First-principles data

crystal  symmetry  case  observed  functional  result
delta′-SrSiO3  P21/c  -  SrSiO3 (C2/c): volume = 14.87 Å³/atom (293 K, diffraction)  r2SCAN  atomic volume 14 Å³/atom
BaCu2Ge2  I4/mmm  -  -  r2SCAN  CIELAB lightness 75; CIELAB a* (+ red, − green) -1; b* coordinate in CIELAB colour space 0.00; CIELAB chroma C* 1
Ti2Ni9Sb  P4/mmm  -  -  r2SCAN  ε′(633 nm) -2.1; dielectric loss factor ε″ at 633 nm wavelength 37
SrAg3Ga2  C2/m  -  -  HSEsol  mean density of states in a window of roughly ±0.4 eV centred on E_F 0.382 states/eV per atom
Ba3SrCo4O12  Pmm2  -  -  r2SCAN+U  total magnetic moment per atom 0.0 μB per atom
Hf2Fe  I4/mcm  -  -  r2SCAN  enthalpy of formation 0.0 eV atom⁻¹
(011) BiScO4 surface  P21212  -  -  r2SCAN  surface energy γ 1.1 J m-2
La3Pd2Zn2Si4  Immm  -  -  r2SCAN  worst-axis ρ_0λ 30.6 ×10⁻¹⁶ Ω m²
CaPb6Sn2  Immm  -  -  r2SCAN  calculated density 9.31 g/cc; energy relative to the most stable decomposition products 112 meV per atom; E_coh per atom 2.91 eV atom⁻¹; density of states at the Fermi level 0.51 per eV per atom
Y3Zn2  P4/mbm  -  -  r2SCAN  interband ε_2 at 3 eV 5.8; interband ε_2 at 5 eV 7.2
Y4Be4(BO4)[B3O8(OH)2](OH)6  P1  -  -  HSE06  calculated E_g^dir 6.52 eV
C14H18F2N6O6  P-1  -  -  r2SCAN+rVV10  electron DOS effective mass 7.2 m0; conduction-band effective DOS at 300 K 4.8e+20 per cm³; CB1–CB2 separation 0.22 eV; valence-band hole effective mass 23 m0; DOS effective mass m*_DOS (holes) 15 m0; N_v at 300 K 1.4e+21 per cm³
C40 NbSi2  P6222  -  a = 4.795, c = 6.589 Å (CrSi2 type), density = 5.7 g/cm³ (X-ray)  r2SCAN  a 4.794 angstrom; c 6.575 angstrom; calculated density 5.676 g/cc; ⟨d_NN⟩ 2.574 angstrom; shortest interatomic contact 2.556 angstrom
Ti2CN  P-1  neutral C-site vacancy (VC) (site 1 of 2), 24-atom host supercell  -  PBEsol  mean density of states in a window of roughly ±0.4 eV centred on E_F 0.342 states/eV per atom
CaAg2Bi2  P21/m  -  -  r2SCAN+rVV10  enthalpy of formation -0.3 eV atom⁻¹
KLi4Ag3Cl12  Im-3  -  -  r2SCAN  NN Ag–Cl separation 2.42 angstrom; NN Li–Cl separation 2.55 angstrom; NN K–Cl separation 3.42 angstrom
Ca4Se3S  P4/mmm  electrons  -  HSE06+SOC  maximum power factor divided by relaxation time at 300 K 10 ×10¹⁰ W/(m K² s); maximum power factor divided by relaxation time at 600 K 28 ×10¹⁰ W/(m K² s); maximum power factor divided by relaxation time at 900 K 51 ×10¹⁰ W/(m K² s)
KNaZrCl6  P-31c  -  -  r2SCAN+rVV10 shifted to the HSE06 gap  n_∞ 1.70; optical dielectric constant 2.91; 589 nm refractive index 1.74; long-wavelength birefringence 0.002; birefringence (λ = 589 nm) 0.002; Abbe number V_d 28
TiTe5  Cm  -  -  r2SCAN+rVV10  Ti-site V_zz -2.48 ×10²¹ V/m²; quadrupole asymmetry parameter for titanium 0.47; unsigned quadrupole coupling constant (QCC) of Ti 14.8 MHz; highest zero-field quadrupole resonance frequency of the Ti nuclei 3.10 MHz
Al2TeSCl2  Cm  -  -  r2SCAN+rVV10  m_e*[010] 0.19 m0; electron effective mass at 13° from the c axis 1.6 m0; m_e* at 13° from the (100) plane normal 4.5 m0
antifluorite Rb2S  Fm-3m  holes  -  r2SCAN+SOC  S (600 K, doping 1e+18 cm⁻³) 870 μV/K; S (600 K, doping 1e+19 cm⁻³) 671 μV/K; S (600 K, doping 1e+20 cm⁻³) 473 μV/K; S (600 K, doping 1e+21 cm⁻³) 274 μV/K
(101) FeRh3Al2 surface  P4/mmm  d_slab = 11.2 Å  -  PBEsol  work function Φ 4.2 eV
CaZn3Si  Imma  -  -  r2SCAN  density of states at the Fermi level 0.28 per eV per atom
Hf3ZrTa2Nb2Ge4  C2  -  -  HSE06  mean density of states in a window of roughly ±0.4 eV centred on E_F 0.367 states/eV per atom; mixing enthalpy with respect to Immm Zr2TaNbGe2 and Immm Hf2TaNbGe2 0.091 meV per atom